compound	space group	case	functional	remark	result	measured
rock-salt AlN	-	-	r²SCAN+rVV10	-	volume per atom 8.2 Å³/atom	AlN (P63mc): volume = 10.43 Å³/atom (diffraction)
Br8 Fe7 O18 Sb10	P-1	-	r²SCAN+U+rVV10	-	total spin magnetic moment with spin-orbit coupling 12.00 μB per formula unit	-
O4 W2 Zn1	Fd-3m	(111) biaxial strain, ε = -2.25%	DFT (r2SCAN)	without LO-TO splitting	top zone-centre optical mode 755 cm-1	-
Co3 Ru3 Ta2	Pmmm	-	DFT (r2SCAN)	-	second-order elastic constant C11 348 GPa; second-order elastic constant C12 156 GPa; second-order elastic constant C13 183 GPa; second-order elastic constant C22 315 GPa; second-order elastic constant C23 193 GPa; second-order elastic constant C33 336 GPa	-
(11-23)-oriented Fe4 Nb1 W1 surface	P63mc	-	DFT (r2SCAN)	-	E_surf 2.89 J m-2	-
Ag1 Sc1 Te2	P-3m1	-	DFT (r2SCAN)	-	min. optical phonon freq. at Γ (imag. as negative) 52.48 cm-1	-
Be1 Cs2 Ge1 Se4	Fddd	-	r²SCAN+rVV10	-	electron occupation of the 5p subshell per cesium atom 6.0; VBM-referenced center of mass of the occupied Cs 5p partial DOS -8.04 eV; electron occupation of the 4s subshell per germanium atom 1.2; VBM-referenced center of mass of the occupied Ge 4s partial DOS -9.15 eV; electron occupation of the 4p subshell per germanium atom 2.2; electron occupation of the 4p subshell per selenium atom 4.7	-
Ti6TaZn5	Immm	-	DFT (r2SCAN)	-	maximum ρλ over the transport axes 30.0 ×10⁻¹⁶ Ω m²	-
Sr3W2O9	C2/c	-	DFT (r2SCAN)	-	bulk modulus 106 GPa	-
Li3NiIn2O6	C2/m	-	r²SCAN+U	-	VB1–VB2 splitting in the spin channel of the VBM 0.72 eV	-
Ga2 Ge1 Se1	I-42d	-	HSEsol	-	formation energy per atom -0.34 eV per atom	-
C16H12N2O8PtS4	P-1	P = 2 GPa	r²SCAN+rVV10	doubtful	orientationally averaged effective hole mass (harmonic average) 9.266 m_e	-
Cu2 Pt3 Zn1	P-3m1	-	DFT (r2SCAN)	-	mean Bader effective charge QB of Pt -0.50 e; mean Bader effective charge QB of Cu 0.40 e; mean Bader effective charge QB of Zn 0.70 e	-
C1 Ge1 Zr3	Cmcm	-	DFT (r2SCAN)	-	interband part of Im ε(ω) at a photon energy of 3 eV 13; interband part of Im ε(ω) at a photon energy of 5 eV 9.6	-
amorphous Hf16.5Zr8.4Si6.6Al5.1O48.8N14.6	-	-	r²SCAN+rVV10	a learned potential made the glass	harmonic heat capacity at 500 K 0.429 J g⁻¹ K⁻¹; harmonic heat capacity at 600 K 0.447 J g⁻¹ K⁻¹	-
1T-NbSe2	-	[1-100] axis strained uniaxially by +1.5%	HSE06+D3(BJ)	-	calculated electronic band gap 0.00 eV	unstrained NbSe2 (P63/mmc): band gap = 0 eV (a metal, no gap)
Mg23 Sr6	Fm-3m	-	DFT (r2SCAN)	-	magnetization M 0.00 μB per atom	-
Mg30FeAlO32	P4/mmm	-	r²SCAN+U	-	average Bader volume per Mg atom 4.5 Å^3; average Bader volume per Fe atom 11.3 Å^3; average Bader volume per Al atom 3.3 Å^3; average Bader volume per O atom 14.0 Å^3	-
Cd1 Cl6 In2 Pb1	R3	-	DFT (r2SCAN)	-	volumetric mass density 4.114 g/cm^3; average nearest-neighbour interatomic distance 2.766 Å; cell length a 7.590 Å; unit-cell edge length c 18.49 Å; average distance from the Cd site to its 6 nearest neighbors 2.639 Å	-
B2 YRh	Pm-3m	-	DFT (r2SCAN)	-	maximum phonon energy 27 meV	-
As1 Pr4 S3	Pm-3m	-	r²SCAN+rVV10	-	G 47 GPa; Young modulus 119 GPa	-
c-Zr3N4	I-43d	-	DFT (r2SCAN)	-	volume per atom 11.1 Å³/atom	volume = 10.94 Å³/atom (diffraction)
Al4 Pd2 Sc1 Sr1	Amm2	-	DFT (r2SCAN)	-	interband part of Im ε(ω) at a photon energy of 3 eV 11; interband part of Im ε(ω) at a photon energy of 5 eV 6.3	-
Co17 H3 Sm2	R-3m	-	DFT (r2SCAN)	-	formation energy per atom -0.07 eV per atom	-
Ir1 Mn1 Mo1 Si1	F-43m	-	DFT (r2SCAN)	-	wavelength of the dip in R(λ) 420 nm; reflectance at the dip minimum 50 %	-
(11-1)-oriented O12 Si5 Tl4 surface	C2/c	terminated by Tl (out of TlSi) over O, O, 2 O, Si (out of TlSi) and Tl, from the bulk band edges	hybrid DFT (HSE06)	-	conduction band minimum below the vacuum level 2.09 eV	-
O4 Sn1 Ti1	Cm	-	DFT (r2SCAN)	signs depend on the cell's orientation	piezoelectric stress constant (e31) 1.01 C/m²; piezoelectric stress constant (e32) -0.51 C/m²; piezoelectric stress constant (e33) 1.37 C/m²; piezoelectric stress constant (e35) -0.33 C/m²	-
Li4 O5 W1	P-1	V_O, 2i Wyckoff site with reduced coordinates (0.28, 0.01, 0.25)	DD-RSH-CAM	further charges may be stable	(+/2+) thermodynamic transition level above the valence band edge 4.82 eV; (+/2+) thermodynamic transition level below the conduction band edge 1.81 eV; (0/+) thermodynamic transition level above the valence band edge 5.41 eV; donor ionization energy (0/+) 1.23 eV	-
Sb1 Se6 Te2	C2/m	-	vdW-DF-cx	-	monolayer ionization potential 5.40 eV; vacuum level offset ΔE_vac between the two sides of an isolated layer 0.00 eV; calculated band gap increase from bulk to freestanding monolayer 0.00 eV; areal magnetization of an isolated monolayer 0 μB per nm²; E_exfol 25.4 meV Å⁻²	-
Ba1 Ca1 O2	Pnma	-	DFT (r2SCAN)	-	second-order elastic constant C11 169 GPa; second-order elastic constant C12 52.3 GPa; second-order elastic constant C13 41.3 GPa; second-order elastic constant C22 129 GPa; second-order elastic constant C23 55.0 GPa; second-order elastic constant C33 158 GPa	-
Cs2 F12 Rb1 V3	P-1	-	r²SCAN+U	-	electron effective mass at 9° from [01−1] 48 m_e	-
Ba2 O3 Zn1	P-3m1	-	RPA@r²SCAN	doubtful: it includes the strain energy of another functional's geometry	formation energy per atom -2.18 eV per atom	-